Q: What does r²SCAN with HSE06 band edges give for Co on Ge's site in diamond-cubic Ge in Fd-3m (in the growth that favours it most) (remark: further charges may be stable)?
A: The formation energy with the Fermi level at midgap is 1.47 eV.

Task: estimate the r²SCAN+U+rVV10 shifted to the HSE06 gap result for Tl2InVBr6 in P-1, triclinic.
Answer: static refractive index n(0) 2.29, ion-clamped dielectric constant 5.24, refractive index at 589 nm 2.12, Δn(λ → ∞) 0.169, birefringence at a wavelength of 589 nm 0.459 and photon energy at which the direct absorption coefficient reaches 1 μm⁻¹ 1.54 eV

Q: What does HSE06 give for Cd2Os(CN)6 in P-31m, trigonal?
A: The calculated smallest direct gap is 3.73 eV, the calculated band-gap energy (incl. SOC) is 3.48 eV and the calculated minimum direct band gap with spin-orbit coupling is 3.48 eV.

Task: estimate the r²SCAN+U+rVV10 result for Cs2VBr4Cl2 in Fmmm, orthorhombic.
Answer: NV (300 K) 9.8e+19 cm^-3, valence-band separation Ev1 − Ev2 within the VBM spin channel 0.21 eV and ΔE to VB top of opposite spin 0.00 eV

Task: estimate the r²SCAN result for MgZr3C in Cmcm.
Answer: volume-normalised absorption cross-section of a small spherical particle in water over 400–700 nm 18 μm²/μm³ and volume-normalised absorption cross-section of a small spherical particle in water over 700–1350 nm 6.0 μm²/μm³

Task: estimate the r²SCAN+rVV10 result for RbPrSe4 in P4/nbm, tetragonal.
Answer: CBM effective mass 0.50 m0

Q: What does r²SCAN give for Fe2VAl in P4/mmm, tetragonal?
A: The volume-normalised absorption cross-section of a small spherical particle in water over 400–700 nm is 6.8 μm²/μm³ and the volume-normalised absorption cross-section of a small spherical particle in water over 700–1350 nm is 1.7 μm²/μm³.

Q: What does r²SCAN give for CuAuAl in C2/m, monoclinic?
A: The unscreened free-electron (Drude) plasma energy is 6.97 eV, the minimum unscreened ħω_p over polarizations is 6.34 eV, the lowest plasmon frequency is 12.36 eV, the −ε1/ε2 at 633 nm is 1.2, the solar-weighted absorptance of an optically thick sample is 26 % and the daylight transmission at 10 nm thickness is 34 %.

Task: estimate the HSE06 result for Rb3As in Fm-3m, cubic.
Answer: calculated lowest direct bandgap 1.113 eV

Task: estimate the PET-OMat-S+D3(BJ) (machine-learned potential) result for LaSF in Pnma, orthorhombic.
Answer: volume per atom 22.2 Å3/atom
Measurements on LaSF (P4/nmm) find a volume of 19.09 Å³/atom (diffraction).

Q: What does r²SCAN give for BaAlRuO6 in P312, trigonal?
A: The magnitude of the Al quadrupole coupling constant is 1.33 MHz, the highest ν_NQR(Al) is 0.399 MHz, the Vzz at the Ru nucleus is -20.9 ×10²¹ V/m², the Ru quadrupolar asymmetry parameter ηQ is 0.03, the magnitude of the Ru quadrupole coupling constant is 233 MHz and the highest ν_NQR(Ru) is 69.8 MHz.

Q: What does r²SCAN give for Pd8Au2S in P-1, triclinic?
A: The intraband plasma frequency is 3.52 eV, the RMS Fermi velocity is 3.86 ×10⁵ m/s, the λ × ρ0 is 16.2 ×10⁻¹⁶ Ω m², the ħω_p,min is 3.39 eV, the maximum plasma frequency is 3.72 eV and the electrical resistivity times electron mean free path (ρ·λ) for transport along the best axis is 14.6 ×10⁻¹⁶ Ω m².